Simulation summary

1. Fe₃Pd₅ (Cmmm, #65): DFT-r2SCAN formation enthalpy -0.1 eV/atom
2. La₂Ag₃Au (Pmm2, #25): DFT-r2SCAN formation enthalpy -0.5 eV/atom
3. Sc3IrRhSn (I4/mmm): DFT-r2SCAN formation enthalpy -0.9 eV/atom
4. Mo₂Nb₂CN (P3m1, #156): vdW-DF-C09 (remark: doubtful: it includes the strain energy of another functional's geometry) formation enthalpy -0.6 eV/atom
5. KSr₂YI₈ (P2/m, #10): r2SCAN+rVV10 formation enthalpy -1.7 eV/atom
6. Ge2Sn3S6Se4 (P3m1): PET-OMat-S+D3(BJ) (machine-learned potential) formation enthalpy -0.4 eV/atom
7. Ca₂BiH (P4/nmm, #129): DFT-r2SCAN formation enthalpy -0.9 eV/atom
8. ordered TaSi₀.₅Ge₁.₅ (C2, #5): DFT-PBEsol formation enthalpy -0.3 eV/atom
9. HgBeP (P63/mmc): MACE-MPA-0 (machine-learned potential) formation enthalpy 0.1 eV/atom
10. LaNi (Cmcm, #63): vdW-DF-cx formation enthalpy -0.3 eV/atom; vs experiment: formation enthalpy = -49.6 kJ/mol (298 K, high temperature calorimetry)
11. Rb₂Cr₄O₁₃ (P2₁/c, #14): DFT-r2SCAN formation enthalpy -1.9 eV/atom
12. ZrTe2 (P-3m1): vdW-DF-cx formation enthalpy -0.9 eV/atom; vs experiment: formation enthalpy = -294.1 kJ/mol (powder, 298.15 K, fluorine combustion calorimetry)
13. RbY2TlSe4 (P-6m2): rMS-RPBEl formation enthalpy -1.6 eV/atom
14. SrAg3Mn4O12 (Im-3): r2SCAN+U formation enthalpy -1.5 eV/atom
15. Pb₄MgSeS₄ (I4/m, #87): WC (remark: doubtful: it includes the strain energy of another functional's geometry) formation enthalpy -0.8 eV/atom
16. Pb₂TeSe₆ (P3̄1m, #162): rev-vdW-DF2 formation enthalpy -0.1 eV/atom
17. Li₃NbO₄ (I4̄2m, #121): MS1 formation enthalpy -2.5 eV/atom
18. Sr₂Cu₅F₁₄ (C2/c, #15): r2SCAN+U formation enthalpy -2.5 eV/atom
19. olivine-type CaYGaO₄: DFT-r2SCAN formation enthalpy -3.1 eV/atom
20. NpO₂ (Fm3̄m, #225): DFT-PBEsol formation enthalpy -3.1 eV/atom; vs experiment: formation enthalpy = -1070 kJ/mol (298 K)
21. NbRhPt (Cmcm, #63): DFT-r2SCAN formation enthalpy -0.6 eV/atom
22. Cs₃(B₁₂Cl₁₂)I (R3̄m, #166): DFT-r2SCAN formation enthalpy -1.1 eV/atom
23. RbTiO(PO4) (Pna21): optB86b-vdW formation enthalpy -2.8 eV/atom
24. La₂IrIn (P4/mmm, #123): DFT-r2SCAN formation enthalpy -0.6 eV/atom
25. Pt2CuAg5 (I4/mmm): PET-OMAD-S (machine-learned potential) formation enthalpy 0.0 eV/atom
26. NaMgAs (P6̄m2, #187): PET-MAD-S 1.6 (machine-learned potential) formation enthalpy -0.6 eV/atom
27. C₇H₇ClN₂O (P1̄, #2): HSE06+D3(BJ) (remark: doubtful: it includes the strain energy of another functional's geometry) formation enthalpy -0.3 eV/atom
28. CoP₄ (P2₁/c, #14): DFT-r2SCAN formation enthalpy -0.3 eV/atom
29. AgInS2 (P3m1): DFT-PBEsol formation enthalpy -0.3 eV/atom
30. SrAg(SO₄)₂ (P1̄, #2): DFT-r2SCAN formation enthalpy -1.7 eV/atom
31. Nb2CoAl3 (R-3m): DFT-HSE06 (remark: doubtful: it includes the strain energy of another functional's geometry) formation enthalpy -0.4 eV/atom
32. Li₃U₃S₈ (R3̄m, #166): DFT-r2SCAN formation enthalpy -1.7 eV/atom